r2SCAN+rVV10 shifted to the HSE06 gap run on C₆H₆CuN₈O₄ (space group P2₁/c) finished: E_onset (direct absorption, α = 1/μm) = 4.75 eV, calculated E_onset − E_g = 0.51 eV, E_onset (direct absorption, α = 10/μm) = 5.50 eV, absorption coefficient at 589 nm from direct transitions = 0.00 per μm, ideal solar cell efficiency for a 0.5 μm thick absorber with direct absorption only = 0.0 %
HISS+SOC run on chalcopyrite cadmium tin diarsenide (space group I4̄2d) (remark: doubtful) finished: calculated largest spacing between adjacent energy levels near the Fermi level = 0.523 eV, calculated energy gap between occupied and unoccupied states = 0.523 eV [experiment: band gap = 0.26 eV]